Computed values

According to r2SCAN0, cubic perovskite CsCaBr3 has a formation energy from the elements of -2.33 eV per atom. According to HSE06, Na2ThF6 (space group P321) has a volume per atom of 13.4 Å³/atom. According to AM05, hexagonal LiPbSn (space group #194) has a formation energy from the elements of -0.11 eV per atom. At the rSCAN level, rhombohedral ordered In0.25Al0.75As (space group #160) shows an average electron effective mass of 0.32 m₀. According to PET-OMat-S+D3(BJ) (machine-learned potential), a sheet of Sc2BiSbSe4Te2 (space group Cm) (2 layers) has a cleavage energy of 0.63 J m-2. At the PBEsol level, tetragonal BaFCl (space group #129) shows a hole effective mass mh* harmonically averaged over directions of 1.409 m₀. At the r2SCAN level, YScB4 (space group P6/mmm) shows a mass density of 4.43 g/cm3, an energy above the lowest-energy combination of other phases of 14 meV per atom, a cohesive energy (E_coh) of 6.24 eV per atom and a DOS(EF) of 0.29 per eV per atom. According to PBEsol, MoW2C3 (space group R32) has an average DOS within approximately ±0.4 eV of the Fermi level of 0.180 states/eV per atom. At the r2SCAN level, monoclinic Li3BN2 (space group #12) shows a mass density of 1.80 g/cm3, an energy above the lowest-energy combination of other phases of 32 meV per atom and a cohesive energy (E_coh) of 4.34 eV per atom. Experimentally, Li3BN2 (α, tetragonal, P42212) has a density of 1.747 g/cm³ (calculated from X-ray cell). According to PBE, NaRhO2 (space group R-3m) (remark: without LO-TO splitting) has a maximum zone-center phonon frequency (no LO-TO splitting) of 557 cm^-1. According to r2SCAN+rVV10, TlGeI2Br (space group Cm) has a mass density of 5.27 g/cm3, an energy above the lowest-energy combination of other phases of 60 meV per atom and a cohesive energy (E_coh) of 2.67 eV per atom. At the PBE level, wurtzite AlSb shows a hole effective mass mh* harmonically averaged over directions of 0.194 m₀. Experimentally, AlSb (zincblende, F-43m) has a hole mass of 0.4 m_e (300 K). According to linear response in PBEsol, hexagonal Ba2PtAuSb2 (space group #187) has an electron-phonon interaction constant λ of 0.39. At the PBEsol level, rock-salt MgSe (space group #225) (under 6 GPa) shows a bulk modulus K of 89 GPa. In the lab, MgSe (Fm-3m) shows a bulk modulus of 62.8 GPa (powder, energy-dispersive X-ray diffraction under pressure). At the r2SCAN level, Sr2Mn2NiAs2O2 (space group I4/mmm) shows a max. atomic moment of 3.77 μ_B, a magnetisation μ0M of 0.00 T, an absolute DOS spin polarization at EF of 0.0 % and a FM stabilisation energy against the most favourable competing order of -435 meV per magnetic atom. According to PBEsol, Na5CuO2Te (space group P4/mmm) has a mass density of 3.06 g/cm3. At the PBE level, alpha-Zr2N2S (+1% isotropic strain within the (0001) plane) shows an average electron effective mass of 0.44 m₀. According to HSE06, orthorhombic KAuTe (space group #51) has a calculated band gap Eg of 2.13 eV. According to r2SCAN+rVV10, KAg3S2 (space group C2/m) has a bulk modulus K of 41 GPa. According to r2SCAN, MoAl5BC3 (space group P3m1) (no spin) has a mass density of 3.91 g/cm3, a cohesive energy (E_coh) of 5.32 eV per atom and a DOS(EF) of 0.24 per eV per atom. At the r2SCAN+rVV10 level, tetragonal BiOCl (space group #129) shows a magnetization M of 0.00 μ_B/atom. At the PBEsol level, CaYHg2 (space group Fm-3m) shows a magnetization M of 0.00 μ_B/atom. At the at 0 K, PBE level, rhombohedral BN (space group #160) shows a largest clamped electro-optic coefficient of 5.40 pm/V, a highest clamped EO figure of merit n³r of 42.1 pm/V and a highest ratio of constant-strain n³r to relative permittivity along the field of 8.12 pm/V. According to r2SCAN+D4, averaged at 300 K, orthorhombic BiI3 (space group #62) has a ⟨mh*⟩ of 2.12 m₀.